Computed values

Within r²SCAN+rVV10, the SrAg5(10-10) (P6/mmm)/InBr(010) (Cmcm) interface is found to have a minimum atom–atom distance between film and substrate of 2.73 Å and an interface dipole potential of -0.108 eV. Within r²SCAN+rVV10, the (010) surface of ScInS3 (Cmc21) is found to have a surface electron affinity at the semilocal level of 4.46 eV and a semilocal ionisation potential IP = E_vac − EV of 6.38 eV. Within HSE, LiAcOBr2 (P4/nmm) is found to have a calculated energy band gap of 5.29 eV. SrCa2O3 (P-3m1) was studied in HSE, where its calculated energy band gap equals 4.90 eV. AlGa3Te3Se (Cm) ((001) in-plane biaxial strain of +0.5%) was studied in PBE0, where its calculated direct band gap equals 2.032 eV. Within r²SCAN, SrPtGaAl2 (I4mm) is found to have a mean atoms-in-molecules (AIM) charge on Sr of 1.37 e, a mean atoms-in-molecules (AIM) charge on Pt of -2.92 e, a mean atoms-in-molecules (AIM) charge on Ga of -1.34 e and a mean atoms-in-molecules (AIM) charge on Al of 1.44 e. Within PET-OMat-S+D3(BJ) (machine-learned potential), BeZn4Se5 (I-4) is found to have a wavenumber of the lowest-lying optical phonon at the Brillouin zone centre (negative if imaginary) of 77.65 1/cm, a mean phonon thermal conductivity κph at a temperature of 300 K of 12.60 W m-1 K-1, a lattice thermal conductivity perpendicular to the c axis at 300 K of 12.79 W m-1 K-1, a c-axis κ_lat at 300 K of 12.22 W m-1 K-1 and a lattice thermal conductivity (κxx + κyy + κzz)/3 at 300 K with one isotope per element of 13.13 W m-1 K-1. Within r²SCAN+rVV10, Mg3MnTe4 (Pmn21) is found to have a band-gap shift per unit pressure of -31.6 meV/GPa, a calculated band gap volume deformation potential of 1.26 eV, a calculated derivative of the smallest direct gap with respect to ln V of 1.21 eV, a logarithmic derivative of the magnetic moment with respect to volume of 0.03 and a hydrostatic bulk modulus of 39.7 GPa. Within r²SCAN, LaCoAl11 (C2/m) is found to have an average Bader volume of La of 22.1 Å³, an average Bader volume of Co of 22.9 Å³ and an average Bader volume of Al of 15.8 Å³. A Mn atom occupying a Ru lattice site in BaNiRuGe2 (I-4m2) (substituted fraction x = 1/5) was studied in MACE-MPA-0 (machine-learned potential), where its substitutional energy equals 0.72 eV. Within HSE06 with r²SCAN's spin-orbit shift, a BiOCl/ZnPS3 heterobilayer is found to have a calculated Eg(ZnPS3) of 3.43 eV and a calculated Eg(BiOCl) of 3.51 eV. Tl2Hg3Se4 (C2/c) was studied in BLYP (remark: it relaxed far from the starting structure), where its calculated energy band gap equals 1.56 eV. In experiments on it, the optical gap is 1.57 eV (at an unstated temperature).